First-principles data

When stannite Cu2GeSe4Zn (I-42m, no. 121) (ε_biax = +2% in the (001) plane) is calculated with MACE-MPA-0 (machine-learned potential), the average volume per atom is 23 A^3/atom. In the lab, unstrained Cu2GeSe4Zn (I-42m) shows a volume of 21.73 Å³/atom (diffraction). When orthorhombic Ca2Mg (Cmcm, no. 63) is calculated with r²SCAN, the average volume per atom is 35 A^3/atom. We ran PBEsol on hexagonal AlSb (P63/mmc, no. 194) (ε_biax = -2% in the (0001) plane) and found that its average volume per atom is 23 A^3/atom. Experiment gives unstrained AlSb (F-43m) a volume of 28.86 Å³/atom (diffraction). We ran r²SCAN on monoclinic Li3Pa2Se6Zr (C2/m, no. 12) and found that its average volume per atom is 22 A^3/atom. When cubic Am2Ge2O7 (Fd-3m, no. 227) is calculated with r²SCAN, the average volume per atom is 12 A^3/atom. We ran r2SCAN+U on monoclinic CoO10P2Ti2 (P21/c, no. 14) and found that its average volume per atom is 12 A^3/atom. We ran r²SCAN on orthorhombic IrN16Nb15 (Fmm2, no. 42) and found that its average volume per atom is 11 A^3/atom. When rhombohedral CdHg2Se5Zn2 (R3m, no. 160) is calculated with r²SCAN, the average volume per atom is 27 A^3/atom. When monoclinic NbS4W (C2/m, no. 12) is calculated with LDA, the average volume per atom is 17 A^3/atom. We ran vdW-DF-cx on beta-Ge3N4 and found that its average volume per atom is 12 A^3/atom. We ran r²SCAN on trigonal F2MoO2 (P-3, no. 147) and found that its average volume per atom is 16 A^3/atom. We ran r²SCAN on Nb2CuCS2 (P3m1) and found that its average volume per atom is 15 A^3/atom. When rhombohedral F6GeTe (R-3, no. 148) is calculated with r²SCAN, the average volume per atom is 20 A^3/atom. We ran r²SCAN on cubic CuGd (Pm-3m, no. 221) and found that its average volume per atom is 21 A^3/atom. Measurements on it find a volume of 21.47 Å³/atom (diffraction). When hexagonal Lu2NS (P63/mmc, no. 194) is calculated with r²SCAN, the average volume per atom is 16 A^3/atom. We ran PET-MAD-S 1.6 (machine-learned potential) on Y2Ni2CGe2 (C2/m) (at 4 GPa) and found that its average volume per atom is 16 A^3/atom. When C6H7NO3 (P21/m) (at 6 GPa) is calculated with r2SCAN+rVV10, the average volume per atom is 7 A^3/atom. Measurements on C6H7NO3 (P21/m) at ambient pressure find a volume of 9.54 Å³/atom (200 K, diffraction). When MgAg2SnSe4 (I-42m) (+1% biaxial strain in the (100) plane) is calculated with PBEsol, the average volume per atom is 27 A^3/atom. We ran optPBE-vdW on orthorhombic Cu2InRh (Cmmm, no. 65) and found that its average volume per atom is 15 A^3/atom. We ran LAK on cubic F6MgSn (Fm-3m, no. 225) and found that its average volume per atom is 15 A^3/atom. We ran r²SCAN on tetragonal Pd14SnTi (P4/mmm, no. 123) and found that its average volume per atom is 15 A^3/atom. When MoPt4Ni3 (I4/mmm) is calculated with PBEsol, the average volume per atom is 13 A^3/atom. When Al3Ge (Fm-3m) is calculated with PBEsol, the average volume per atom is 17 A^3/atom. When orthorhombic MgNi2Zr (Amm2, no. 38) is calculated with vdW-DF-cx, the average volume per atom is 16 A^3/atom.